Simulation summary

crystal  symmetry  case  theory  remark  result  expt.
BaLa2Co  R-3m, no. 166  -  r2SCAN meta-GGA  -  volume 37.7 A^3/atom  -
RuAu3  Cmmm  -  DFT (PBEsol)  -  ΔE_f 0.32 eV/atom  -
amorphous InGaZnO4  -  N on the O site (N(O)), site-averaged  HSE06 hybrid DFT  this method missed its lab check; a learned potential made the glass; often inside a band  vertical defect level above E_v, charge state 0 to -1 2.97 eV; E_CBM − ε_vert(0→-1) -0.33 eV  -
In3ZrCl7  Cm  -  r2SCAN+rVV10  -  ⟨V_Bader⟩(In) 30.8 Å3; ⟨V_Bader⟩(Zr) 11.8 Å3; ⟨V_Bader⟩(Cl) 31.8 Å3  -
Ba2ZrS4  I4/mmm  holes  HSE06 + SOC  -  thermopower at 600 K for a doping level of 1e+18 cm⁻³ 701 μV/K; thermopower at 600 K for a doping level of 1e+19 cm⁻³ 503 μV/K; thermopower at 600 K for a doping level of 1e+20 cm⁻³ 310 μV/K; thermopower at 600 K for a doping level of 1e+21 cm⁻³ 147 μV/K  -
BaAuBi  I41md  -  r2SCAN+rVV10  -  volume 32.7 A^3/atom  BaAuBi (P63/mmc): volume 31.84 Å³/atom (diffraction)
Sr6Rh2Au  P-31m, no. 162  -  r2SCAN meta-GGA  -  absorption cross section per unit volume of a small sphere in water from 400 to 700 nm 38 μm²/μm³; absorption cross section per unit volume of a small sphere in water from 700 to 1350 nm 8.2 μm²/μm³  -
SrPd2InSn  P4/nmm, no. 129  -  r2SCAN meta-GGA  -  PDOS(E_F) of strontium 4d orbitals per eV per atom of Sr 0.56; PDOS(E_F) of palladium 4d orbitals per eV per atom of Pd 0.26; PDOS(E_F) of indium 5s orbitals per eV per atom of In 0.052; PDOS(E_F) of indium 5p orbitals per eV per atom of In 0.73; PDOS(E_F) of tin 5s orbitals per eV per atom of Sn 0.062; PDOS(E_F) of tin 5p orbitals per eV per atom of Sn 0.64  -
HgGa4Sb4Te  R3m, no. 160  -  HSE06 + SOC  -  undoped conductivity σ along lattice vector a divided by scattering time τ at 300 K 0.00085 ×10¹⁸ per Ω m s; undoped conductivity σ along lattice vector a divided by scattering time τ at 600 K 0.069 ×10¹⁸ per Ω m s; undoped conductivity σ along lattice vector a divided by scattering time τ at 900 K 0.38 ×10¹⁸ per Ω m s  -
lanthanum(III) tungstate  C2/c, no. 15  -  r2SCAN meta-GGA  -  density-of-states mass of conduction electrons 2.2 m0; effective conduction band density of states (300 K) 8.2e+19 per cm³; E_CB2 − E_CB1 0.12 eV; hole effective mass 5.5 m0; hole DOS effective mass 8.8 m0; N_V (300 K) 6.6e+20 per cm³  -
CeRh3B  Pm-3m, no. 221  -  r2SCAN meta-GGA  -  real dielectric function ε_1(633 nm) 18; imaginary part of the dielectric constant at a wavelength of 633 nm 31  -
Ba2GeP2  P21/c, no. 14  at 300 kelvin  r2SCAN+rVV10  -  phonon frequency at 50% of cumulative κ_lat (grain size 100 nm) 43 cm^-1; phonon frequency at 90% of cumulative κ_lat (grain size 100 nm) 89 cm^-1  -